In the lab, GaAgTe2 (I-42d) shows a hole mobility of 87 cm²/(V s) (1.1e+16 carriers per cm³, 295 K, Hall mobility). We ran AMSET without the carriers' screening of phonons (r2SCAN's bands fitted to HSE06's, with spin-orbit coupling) on tetragonal GaAgTe2 (I-42d) and found that its mobility of holes at 300 K by AMSET is 201 cm²/(V s), its peak power factor with holes at 300 K by AMSET is 10.3 μW/(cm K²), its Seebeck coefficient with 10¹⁹ holes per cm³ at 300 K by AMSET is 204 μV/K, its peak figure of merit with holes at 300 K for an assumed lattice is 0.19, its mobility of holes at 300 K by AMSET along the second-best axis is 149 cm²/(V s) and its rate at which polar phonons scatter holes in the pure crystal at 300 K is 22.4 per ps. When tetragonal CdCu2O4 (I4_1/a) is calculated with AMSET without the carriers' screening of phonons (r2SCAN's bands fitted to HSE06's, with spin-orbit coupling), the mobility of holes at 300 K by AMSET is 6 cm²/(V s), the peak power factor with holes at 300 K by AMSET is 6.0 μW/(cm K²), the Seebeck coefficient with 10¹⁹ holes per cm³ at 300 K by AMSET is 459 μV/K, the peak figure of merit with holes at 300 K for an assumed lattice is 0.16, the mobility of holes at 300 K by AMSET along the second-best axis is 5 cm²/(V s) and the rate at which polar phonons scatter holes in the pure crystal at 300 K is 69.1 per ps.